r2SCAN+rVV10 run on TaTi₂Ni₃Al₁₈ (space group C2) (remark: doubtful: it includes the strain energy of another functional's geometry) finished: enthalpy of formation = -0.29 eV atom⁻¹
DD-RSH-CAM run on Mg₂ZnO₃ (space group Cmc2₁), O-site vacancy (V_O), Wyckoff position 4a (0, 0.33, 0.89) (remark: further charges may be stable) finished: transition level ε(2+/+) measured from the VBM = 3.52 eV, transition level ε(2+/+) measured down from the CBM = 2.78 eV, transition level ε(+/0) measured from the VBM = 3.93 eV, donor ionization energy (+/0) = 2.36 eV
r2SCAN+rVV10 with HSE06 band edges run on PdGeSeS2 (space group C2/m), Ge on Pd's site (remark: further charges may be stable) finished: number of singly occupied orbitals in the +1 charge state = 1, number of singly occupied orbitals in the 0 charge state = 0.00
r²SCAN run on Ba4Ir3O10 (space group Cmce), (010) surface, ending in O over Ba and Ir finished: surface relaxation Δz of the outer O atoms (relative to the slab center, outward positive) = -0.03 angstrom
r²SCAN run on chalcopyrite lithium selenoindate (remark: signs depend on the cell's orientation) finished: second harmonic generation (SHG) coefficient d14 = 19.9 pm/V
r²SCAN run on Mn₃Sn₂S₂ (space group R3̄m) finished: relative change in magnetic moment per unit volumetric strain, (dM/M)/(dV/V) = 0.77, incompressibility K = 41.9 GPa
r²SCAN run on Sc11Mg9Rh4 (space group Cmmm) finished: saturation magnetization = 0.020 T, spin polarization of the density of states at the Fermi level = -1 %
HSE run on HfZrO4 (space group Pc), F on O's site next to Si on Hf's site, an ordered alloy (remark: some electrons of F_O–Si_Hf(-5) may be the host's own; F_O–Si_Hf(-5) may not be converged) finished: metastable transition level ε(4-/5-) measured from the VBM = 5.42 eV, metastable transition level ε(4-/5-) measured down from the CBM = 0.16 eV
OFR2 run on In2BPAs2 (space group Imm2) finished: near-Fermi-level density of states (DOS, window half-width ≈ 0.2 eV) = 0.050 states/eV per atom
rev-vdW-DF2 run on 2H-barium nickel trioxide, (0001) in-plane biaxial strain of +3% finished: cell volume per atom = 14.2 Å³/atom [lab value: unstrained BaNiO3 (P63/mmc): volume = 13.20 Å³/atom (diffraction)]
r2SCAN+rVV10 run on ZnIn₆Sb₂ (space group P6̄2m), 121Sb Mössbauer resonance finished: antimony isomer shift referenced to InSb = -1.98 mm/s, Sb Mössbauer quadrupole coupling constant e²qQ = 3.23 mm/s, Sb-site Vzz = -7.37 ×10²¹ V/m², quadrupole asymmetry parameter for antimony = 0.00
r²SCAN run on zirconium molybdenum phosphate (space group Pbcn) finished: energy above the hull (EAH) = 0.0 meV atom⁻¹, E_coh = 6.26 eV atom⁻¹, ρ_calc = 3.29 g cm⁻³
r2SCAN+rVV10 run on BaSbS₂F (space group P1̄) finished: elastic modulus c45 = 0.0 GPa, elastic modulus c46 = 1.4 GPa, elastic modulus c56 = 0.1 GPa
r²SCAN run on MnRhPd6 (space group C2/m) finished: N_3d(EF) of Mn in states/(eV·Mn atom) = 0.18, N_4d(EF) of Rh in states/(eV·Rh atom) = 1.76, N_4d(EF) of Pd in states/(eV·Pd atom) = 0.85
r2SCAN+rVV10 run on Y₆Se₃S₂ (space group R3̄m) finished: ωp = 2.47 eV, root-mean-square Fermi velocity = 3.56 ×10⁵ m/s, ρλ = 32.2 ×10⁻¹⁶ Ω m², min. plasma freq. = 1.74 eV, highest plasma frequency ωp in any direction = 2.77 eV, ρ0λ along the best axis = 26.6 ×10⁻¹⁶ Ω m²
r²SCAN run on Sc₃Mg₂Zr₃ (space group Immm) finished: Mg-site Vzz = -0.49 ×10²¹ V/m², quadrupole asymmetry parameter for magnesium = 0.05, abs(CQ) for Mg = 2.37 MHz, highest-frequency Mg NQR line = 0.710 MHz